DFT results

Q: What does r2SCAN+U give for Ca2NiCoO6 in I4/m?
A: The calculated band gap is 0.00 eV.

Task: estimate the GGA-PBEsol result for Hf₅Bi₄ in I4/m (-1.6% isotropic strain within the (001) plane).
Answer: calculated band gap 0.00 eV

Task: estimate the HSE result for YCrPaO₆ in P312.
Answer: calculated band gap 2.08 eV

Task: estimate the PBE0 result for elpasolite cesium sodium iron chloride (structure optimized with r2SCAN+rVV10+U).
Answer: calculated band gap 3.87 eV
In experiments on Cs2NaFeCl6 (Fm-3m), the optical gap is 2.48 eV (at 90 K, by optical absorption, on a single crystal).

Task: estimate the HSE result for Mo₃ZrSe₈ in P3̄m1 (lattice fixed to that of Hf₃ZrSe₈).
Answer: calculated band gap 0.00 eV

Task: estimate the r²SCAN result for Ba3Zn2Sn3 in Cmcm.
Answer: calculated band gap 0.00 eV

Q: What does r2SCAN+rVV10 give for CsRbSnF₄ in I4mm?
A: The calculated band gap is 3.82 eV.

Q: What does HSE give for RhNiAg4 in Pmmm?
A: The calculated band gap is 0.00 eV.

Q: What does GGA-PBEsol give for V₂GaS₄ in I4₁/amd?
A: The calculated band gap is 0.00 eV.

Q: What does PBEsol+DMFT give for the (112̄0) face of Ru₂CoAg in P3m1 (5.4-Å-thick slab)?
A: The calculated band gap is 0.00 eV.

Task: estimate the HSE06, changed by as much as spin-orbit coupling changes the semilocal one result for beta-CdP2 in P43212 (on the r2SCAN structure).
Answer: calculated band gap 2.13 eV
As measured, CdP2 (P43212) has a band gap of 2.02 eV (single crystal, 293 K).

Q: What does GW (G₀W₀@HSE06) give for KHgBiF6 in P-6?
A: The calculated band gap is 6.27 eV.